DFT results

Within r2SCAN + SOC, YInGa2Cl6 (space group R3, no. 146) is found to have an energy separation of the spin-split valence bands of 0.00 meV and a conduction-band spin splitting Δc of 48 meV.

Within r2SCAN+rVV10, C5H9ErN2O8 (space group C2221, no. 20) is found to have a stiffness coefficient c44 of 17.6 GPa, a stiffness coefficient c55 of 19.8 GPa and a stiffness coefficient c66 of 11.0 GPa.

Within r2SCAN meta-GGA, Nd3CuGeS7 (space group P63) is found to have a low-frequency dielectric constant of 15.

Within r2SCAN meta-GGA, Co3InSn5 (space group C2/m, no. 12) is found to have a mean Bader basin volume V_Bader of Co of 15.2 Å3, a mean Bader basin volume V_Bader of In of 23.1 Å3 and a mean Bader basin volume V_Bader of Sn of 25.1 Å3.

K3Ce3PuSe8 (space group R-3m, no. 166) was studied in r2SCAN+rVV10, where its local magnetic moment on Ce equals 0.83 μ_B and its local magnetic moment on Pu equals 4.58 μ_B.

1L-MoSe2/1L-PtSTe was studied in r2SCAN+rVV10, where its Eb equals 16.0 meV/Å^2, its interlayer spacing equals 3.70 Å and its interface dipole equals 0.0708 eV.

Within r2SCAN meta-GGA, PdTeO4 (space group Pbcn, no. 60) is found to have a stiffness coefficient c11 of 217 GPa, a stiffness coefficient c12 of 142 GPa, a stiffness coefficient c13 of 130 GPa, a stiffness coefficient c22 of 257 GPa, a stiffness coefficient c23 of 108 GPa and a stiffness coefficient c33 of 243 GPa.

VGa (space group P4/mmm, no. 123) was studied in r2SCAN meta-GGA, where its bulk modulus B equals 134 GPa.

Within r2SCAN meta-GGA, ThCo2Si2 (space group I4/mmm, no. 139) is found to have a nearest-neighbour bond length d(Co–Si) of 2.30 Å and a nearest-neighbour bond length d(Th–Co) of 3.12 Å.

Within SevenNet-0 (machine-learned potential), NaF2H (space group R-3m) is found to have a volume per atom of 12 Å³/atom. In the lab, it shows a volume of 11.98 Å³/atom (diffraction).

Fr3AgF4 (space group Immm, no. 71) was studied in r2SCAN shifted to the HSE06 gap, where its absorption threshold for vertical transitions at α = 1 μm⁻¹ equals 4.78 eV, its calculated optical absorption onset relative to Eg equals 1.09 eV, its absorption threshold for vertical transitions at α = 10 μm⁻¹ equals 6.38 eV, its optical absorption coefficient for vertical transitions at a wavelength of 589 nm equals 0.00 per μm and its limiting efficiency of a 0.5-micrometre-thick solar cell based on the direct absorption spectrum equals 0.0 %.

Within r2SCAN+rVV10 with HSE06 band edges, Li incorporated on the Mg sublattice (Li_{Mg}) in ordered Mg0.5Zn0.5Se (space group I-42d, no. 122) (remark: further charges may be stable) is found to have an unpaired-spin count for q = 0 of 1 and an unpaired-spin count for q = -1 of 0.00.

Within r2SCAN+rVV10 with HSE06 band edges, a body-centered cubic Ta(110) contact to rhombohedral FeBO3(10-11) (remark: this method failed a lab check: a barrier's change between two metals on one substrate) is found to have an n-SBH of 0.954 eV and a p-SBH of 2.78 eV.

chalcopyrite-type zinc germanium phosphide (temperature: 300, mass of: Ge, mass: 28.1) was studied in Boltzmann equation in r2SCAN, with Ge's mass set to 28.1, where its relative coherence contribution to the lattice thermal conductivity at room temperature (BTE, r2SCAN, one element's mass changed) equals 0.59 %, its relative weight of four-phonon processes in the scattering of heat-conducting phonons at room temperature after changing the mass of one atomic species (r2SCAN Boltzmann transport) equals 6.3 %, its Λ50 at room temperature (phonon BTE, r2SCAN, mass of one element changed) equals 676.1 nm, its κph,a (300 K, r2SCAN BTE, modified mass for one atomic species) equals 28.36 W m⁻¹ K⁻¹, its phonon thermal conductivity along the b axis at room temperature from r²SCAN Boltzmann transport calculations with the mass of one atomic species modified equals 28.36 W m⁻¹ K⁻¹ and its c-axis lattice thermal conductivity at room temperature from the Boltzmann transport equation in r2SCAN with the atomic mass of one element altered equals 29.73 W m⁻¹ K⁻¹.

A Si vacancy defect (Vac_{Si}) in MgSiAsP (space group Cc, no. 9) was studied in r2SCAN with HSE06 band edges (remark: further charges may be stable), where its unpaired-spin count for q = +2 equals 0.00, its unpaired-spin count for q = +1 equals 1, its unpaired-spin count for q = 0 equals 0.00 and its unpaired-spin count for q = -2 equals 0.00.

Within r2SCAN+rVV10, MnTaTe5 (space group Cmcm, no. 63) is found to have a magnitude of CQ(Ta) of 222 MHz and a Ta NQR frequency ν_NQR (highest line) of 46.9 MHz.

Within r2SCAN meta-GGA, CuAgZnGeS4 (space group I-4) (+1.12% shear strain between [110] and [001]) is found to have a strain energy per atom of 0.284 meV/atom and a shearing stress of 0.410 GPa.

Within r2SCAN meta-GGA, Ca2MgRhO6 (space group C2/m, no. 12) is found to have a B/G of 2.22, a longitudinal sound velocity vL of 7.20 km/s, a transverse sound velocity of 3.82 km/s, an average speed of sound of 4.27 km/s, a Debye temp. of 565 K and a minimum lattice contribution to the thermal conductivity of 1.6 W m⁻¹ K⁻¹.

Zr6C2O3N (space group C2/m, no. 12) was studied in r2SCAN meta-GGA, where its Zr-4d N(EF) per eV per Zr atom equals 0.54, its C-2p N(EF) per eV per C atom equals 0.059, its O-2p N(EF) per eV per O atom equals 0.076 and its N-2p N(EF) per eV per N atom equals 0.048.

β-Pd2As was studied in r2SCAN meta-GGA, where its unscreened free-carrier plasma energy ħω_p equals 4.04 eV, its smallest principal value of unscreened ħω_p equals 3.84 eV, its lowest plasmon energy equals 16.59 eV, its plasmonic quality factor −ε1/ε2 at 633 nm equals 0.30, its opaque-surface solar absorptance α_sol equals 41 % and its visible light transmission (VLT) through a 10 nm film equals 25 %.

The (010) surface of NiSi2P3 (space group Imm2, no. 44) (top layer SiP, then NiP) was studied in r2SCAN meta-GGA, where its half the trace of the surface stress tensor (tensile positive) equals 3.8 N/m.

Within Boltzmann equation in PET-MAD, on a structure that the potential relaxed and DFT didn't, ordered Ba0.5Sr0.5LaGaO4 (space group P21, no. 4) (temperature: 300) is found to have a directionally averaged lattice contribution to the thermal conductivity at room temperature (MLFF + BTE) of 1.27 W m⁻¹ K⁻¹, a highest principal lattice thermal conductivity at room temperature from the Peierls–Boltzmann equation with a machine-learned force field of 1.51 W m⁻¹ K⁻¹, a lattice contribution to the thermal conductivity at room temperature, minimized over direction (Boltzmann equation, ML interatomic potential) of 1.11 W m⁻¹ K⁻¹, a lattice thermal conductivity anisotropy ratio κ_max/κ_min at room temperature (BTE, machine-learned potential) of 1.36, an isotropic average of κl at room temperature in the absence of isotopic disorder (MLFF-based Boltzmann transport calculation) of 1.27 W m⁻¹ K⁻¹ and a MLIP-predicted mean relative line width of the phonon modes at room temperature from the Peierls-Boltzmann equation of 5.21 %.

SrCaLa2Rh (space group P4/mmm) was studied in r2SCAN meta-GGA, where its Sr-4d N(EF) per eV per Sr atom equals 0.70, its Ca-3d N(EF) per eV per Ca atom equals 0.34, its La-5d N(EF) per eV per La atom equals 0.91, its La-4f N(EF) per eV per La atom equals 0.078 and its Rh-4d N(EF) per eV per Rh atom equals 0.15.

Within r2SCAN meta-GGA, Ba3SrOs2O9 (space group P-3m1) is found to have a volume per atom of 15 Å³/atom.